First-principles data

1. BaYAuSe$_{3}$ (space group Cmcm, #63): r2SCAN+rVV10 shifted to the HSE06 gap refractive index at 589 nm for light polarized along a 3.03, index of refraction along b at a wavelength of 589 nm 2.90, RI at 589 nm (along c) 3.01
2. La2Ti2O7 (space group P21), La on Ti's site, site 2a at 0.47 0.09 0.38, in the growth that favours it most: r2SCAN with HSE06 band edges (remark: further charges may be stable) E$_{f}$(q = +3, E$_{F}$ = E$_{VBM}$) -0.72 eV, E$_{f}$(q = 0, E$_{F}$ = E$_{VBM}$) 2.44 eV, E$_{f}$(q = -1, E$_{F}$ = E$_{VBM}$) 3.76 eV
3. Sn (space group Cmcm, #63): DFT (LDA) cell volume per atom 35.6 Å3/atom; vs experiment: Sn (I41/amd): volume = 27.06 Å³/atom (298 K, diffraction)
4. Fe3Ni3Pd2 (space group Pmmm): DFT-r2SCAN second-order elastic constant C$_{44}$ 112 GPa, second-order elastic constant C$_{55}$ 115 GPa, second-order elastic constant C$_{66}$ 113 GPa
5. C$_{6}$H$_{8}$Cu$_{2}$Mo$_{3}$N$_{6}$O$_{10}$ (space group P$\bar{1}$, #2): r2SCAN+rVV10 second-order elastic constant C$_{45}$ 0.8 GPa, second-order elastic constant C$_{46}$ -6.6 GPa, second-order elastic constant C$_{56}$ 2.3 GPa
6. In$_{5}$P$_{2}$AsSb$_{2}$ (space group I$\bar{4}$m2, #119): GAM (remark: without LO-TO splitting) highest Γ-point phonon frequency 275 cm^-1
7. a-Ge$_{0.38}$Se$_{0.54}$S$_{0.08}$: r2SCAN+rVV10 (remark: a learned potential made the glass; its conductivities tend to be high) Cahill-Pohl lower limit to the thermal conductivity at 300 K 0.32 W/m-K, high-temperature minimum thermal conductivity (Cahill model) 0.33 W/m-K, longitudinal speed of sound 2.59 km s⁻¹, shear wave speed 1.45 km s⁻¹
8. Ca$_{2}$HfVO$_{6}$ (space group P2$_{1}$/c, #14): r2SCAN+U single-axis rms displacement u$_{rms}$ (Ca, 0 K) 0.049 Å, single-axis rms displacement u$_{rms}$ (Hf, 0 K) 0.028 Å, single-axis rms displacement u$_{rms}$ (V, 0 K) 0.037 Å, single-axis rms displacement u$_{rms}$ (O, 0 K) 0.057 Å
9. BeTe (space group R$\bar{3}$m, #166): r2SCAN+rVV10 electron effective mass in the ab plane 0.26 m0, electron effective mass along [001] 16 m0
10. Ba2AsSe5 (space group Cm): r2SCAN+rVV10 ρλ along the worst axis 918 ×10⁻¹⁶ Ω m²
11. C$_{11}$H$_{9}$AgClN$_{3}$S (space group P$\bar{1}$, #2): r2SCAN+rVV10 energy above the hull (EAH) 262 meV/atom, cohesive energy 4.92 eV per atom, mass per unit volume 2.08 g cm⁻³
12. CeMoO$_{4}$Cl (space group P2$_{1}$/c, #14): r2SCAN+U μ_0M_s 0.11 T
13. Cs$_{2}$Ag$_{2}$ZrSe$_{4}$ (space group C222, #21): DFT-HSE06 calculated band gap 2.71 eV
14. Pb3AuSbS5 (space group Cm): DFT-HSE06 calculated direct gap E$_{g}$^dir 1.08 eV
15. SrGaAlTe$_{4}$ (space group P4/nbm, #125): r2SCAN with spin–orbit coupling (remark: The undoped crystal's own electrons and holes change the coefficient by 10 μV/K or more up to 10¹⁸ per cm³ at 900 K, and the second set's often at heavier doping and lower temperature too. Those values hang on the gap, and on giving electrons and holes the same relaxation time. r2SCAN usually makes a gap too narrow. HSE06 gives these bands a gap of 1.33 eV) thermoelectric power of the undoped crystal parallel to the a axis at 600 K -521 μV K⁻¹, thermoelectric power of the undoped crystal parallel to the a axis at 900 K -368 μV K⁻¹, S$_{c}$ (undoped, 600 K) -313 μV K⁻¹, S$_{c}$ (undoped, 900 K) -266 μV K⁻¹
16. V$_{2}$Mn$_{3}$C$_{3}$ (10$\bar{2}$) surface (space group C2/m, #12): DFT-r2SCAN WF 4.09 eV